Fe3Sn (P63/mmc) (+1% biaxial strain in the (10-10) plane) was studied in LDA, where its net magnetic moment μ equals 1.57 Bohr magnetons per atom. Measurements on Fe3Sn (P63/mmc) find a net moment of 1.7 μB/atom (at 2 K, by SQUID magnetometry, on a single crystal).
Within r2SCAN, CoMnScSi$_2$ (#119) is found to have a net magnetic moment μ of 0.72 Bohr magnetons per atom.
FeN (#216) was studied in r2SCAN, where its net magnetic moment μ equals 0.00 Bohr magnetons per atom.
Rb31BaAcTi7O32 (P1) was studied in r2SCANh, where its net magnetic moment μ equals 0.00 Bohr magnetons per atom.
Within r2SCAN+rVV10, PuLa$_2$Li$_3$Se$_6$ (#12) is found to have a net magnetic moment μ of 0.42 Bohr magnetons per atom.
SrFe2(SeO3)4 (P2/m) was studied in r2SCAN+U, where its net magnetic moment μ equals 0.00 Bohr magnetons per atom.
SnNi$_2$Tm$_2$ (#127) was studied in r2SCAN (remark: 4f moments left out), where its net magnetic moment μ equals 0.00 Bohr magnetons per atom.
perovskite MnRbF$_3$ was studied in r2SCAN0 (remark: in its own antiferromagnetic order), where its net magnetic moment μ equals 0.00 Bohr magnetons per atom.
Within HSE06, AcCN$_2$Cl (#11) is found to have a net magnetic moment μ of 0.00 Bohr magnetons per atom.
Within r2SCAN, Ti2VSn (P4/mmm) is found to have a net magnetic moment μ of 0.00 Bohr magnetons per atom.
Within r2SCAN+rVV10, the (001) surface of Ni2PtF8 (C2/m) (8.3 Å film) (remark: not the ground state) is found to have a net magnetic moment μ of 0.36 Bohr magnetons per atom.
Within r2SCAN, BeZn$_3$S$_4$ (#160) is found to have a net magnetic moment μ of 0.00 Bohr magnetons per atom.